Computed values

Compound & Symmetry & System & Theory & Remark & Result & experiment \\
\hline
AcPd2Bi & Fm-3m & - & r²SCAN & - & V/N 23.9 Å³/atom & - \\
half-Heusler LiAuSb & - & - & r²SCAN & - & lowest of the three principal plasma energies 6.33 eV; fraction of incident solar radiation absorbed by a flat surface 35 %; plasmonic quality factor −ε_1/ε_2 at 633 nm 1.98; reflectivity at 633 nm 74 %; daylight transmittance at a film thickness of 10 nm 74 % & - \\
FeAs2P2 & C2221 & - & r²SCAN & - & calculated band gap 0.88 eV & - \\
RbCd2As2H & I4mm & - & r²SCAN & - & calculated band gap 0.79 eV & - \\
NaTaNbSe4 & P3m1 & - & optB86b-vdW & - & density ρ 6.68 g/cm3; decomposition energy (negative if stable) 53 meV/atom; electronic density of states at the Fermi level N(E_F) 0.52 per eV per atom & - \\
Re2RuAl2 & I4/mmm & - & r²SCAN & - & total magnetic moment per atom 0.00 μ_B/atom & - \\
InGaAl2P4 & P-42m & - & PBEsol & - & C13 61.21 GPa; C33 116.4 GPa; C44 55.54 GPa; Poisson's ratio (Voigt–Reuss–Hill average) 0.275; Vickers hardness (empirical model) 6.469 GPa; polycrystalline longitudinal sound velocity 6.277 km s⁻¹ & - \\
CuAu-ordered GaAlN2 & - & - & PBEsol & - & G_H 111.2 GPa; polycrystalline Young's modulus (Hill) 280.5 GPa; C11 383.4 GPa; C12 53.27 GPa; C13 153.7 GPa & - \\
Mg(SCN)2 & C2/m & - & HSE06 & - & calculated band gap 5.10 eV & - \\
KIO2F2 & P21 & - & r²SCAN+rVV10 & without LO-TO splitting & highest optical phonon frequency at Γ 848 cm-1 & - \\
TaW3 & P4/mmm & - & PBE & doubtful: it includes the strain energy of another functional's geometry & formation energy from the elements -0.08 eV/atom & - \\
FeCrO2(OH)2 & P21 & - & r²SCAN+U & - & maximum local magnetic moment 3.92 μ_B; magnetic polarization J 0.00 T; energy gain of the FM state over the most stable alternative spin configuration -107 meV per magnetic atom & - \\
Cs2SnGeI6 & Amm2 & - & HSE06 with spin-orbit coupling & - & HSE06 band-gap energy (SOC included) 0.39 eV; spin splitting at the top of the valence band with the HSE06 hybrid functional 5 meV; Rashba parameter at the valence band maximum (HSE06) 0.59 eV Å; HSE06 VB-edge uniaxial spin fraction 76 %; HSE06 overall share of valence-band-edge spins along a single axis 76 %; CBM spin splitting (HSE06) 61 meV & Cs2SnGeI6 (alloy, R3m): band gap = 1.5 eV (film, optical absorption) \\
AgAuSn & R3m & - & PBEsol & - & V/N 19.6 Å³/atom & - \\
PdSe & P42/mmc & - & PBEsol & - & min. optical phonon freq. at Γ (imag. as negative) 87.86 cm-1 & - \\
GeO2 & Cmmm & B-on-Ge substitution (site 2 of 2), 25% B doping, +0.75% biaxial strain in the (110) plane & LAK & - & total spin magnetic moment of the cell 1 μ_B; maximum site-projected spin moment 0.376 μ_B & - \\